First-principles data

h-MgO in P63/mmc by r²SCAN => lowest Γ-point phonon frequency excluding acoustic modes (imaginary reported as negative) 287.8 cm⁻¹, average lattice thermal conductivity at 300 K 83.84 W/mK, 300 K lattice thermal conductivity (LTC) transverse to the c axis 59.83 W/mK, c-axis component of the lattice thermal conductivity tensor at 300 K 131.9 W/mK, isotropic average of the lattice thermal conductivity tensor at 300 K in the absence of isotopic disorder 91.13 W/mK [experimental value: MgO (Fm-3m): thermal conductivity = 52 W/(m K) (300 K, handbook value), thermal conductivity = 37.7 W/(m K) (298 K)]
Ga4SnO7 in Pmn21, O vacancy, site 4b at 0.14 0.18 0.65, in the growth that favours it most by r²SCAN with HSE06 band edges (remark: further charges may be stable) => formation energy in the +2 charge state with the Fermi level at the valence band maximum -2.67 eV, formation energy in the 0 charge state with the Fermi level at the valence band maximum 0.45 eV
Ba2GeTe2Se2 in P21/m by r²SCAN + SOC (remark: The undoped crystal's own electrons and holes change the coefficient by 10 μV/K or more up to 10¹⁸ per cm³ at 900 K, and the second set's often at heavier doping and lower temperature too. Those values hang on the gap, and on giving electrons and holes the same relaxation time. r2SCAN usually makes a gap too narrow. HSE06 gives these bands a gap of 1.42 eV) => intrinsic conductivity normalised by the relaxation time τ at 600 K 0.00029 ×10¹⁸ per Ω m s, intrinsic conductivity normalised by the relaxation time τ at 900 K 0.013 ×10¹⁸ per Ω m s
Rh₂MnK₂S₆ in C2/m by r²SCAN => electric field gradient (EFG) Vzz at potassium nuclei -2.71 ×10²¹ V/m², asymmetry parameter of the electric field gradient at K 0.09, magnitude of CQ(K) 3.95 MHz, position of the highest-frequency peak in the potassium NQR spectrum 1.98 MHz, electric field gradient (EFG) Vzz at manganese nuclei 1.89 ×10²¹ V/m², asymmetry parameter of the electric field gradient at Mn 0.19